LiCo₆Ge₆ [P6/mmm] by r²SCAN => shear modulus 105 GPa, Young's modulus 261 GPa, Poisson ratio 0.25, density 8.06 g/cm³, hydrostatic bulk modulus 170 GPa, universal anisotropy index 0.06; vs observed: density = 7.67 g/cm³
Co₂Ni₄N [Cmmm] by r²SCAN => shear modulus 77 GPa, Young's modulus 205 GPa
SrMoO4 [P21/c] by r²SCAN => shear modulus 24.3 GPa, Young's modulus 63.5 GPa, Poisson ratio 0.31, density 4.41 g/cm³, hydrostatic bulk modulus 54.7 GPa, universal anisotropy index 1.4; vs observed: SrMoO4 (I41/a): shear modulus = 33.4 GPa (Hill average from single-crystal elastic constants, ultrasonic pulse), Young's modulus = 87 GPa, Poisson's ratio = 0.278 (298 K, Hill average from single-crystal elastic constants, ultrasonic pulse), density = 4.662 g/cm³ (298 K), bulk modulus = 73 GPa (from elastic constants compiled in Landolt-Börnstein)
RbErMgCl6 [P312] by r2SCAN+rVV10 => shear modulus 8 GPa, Young's modulus 21 GPa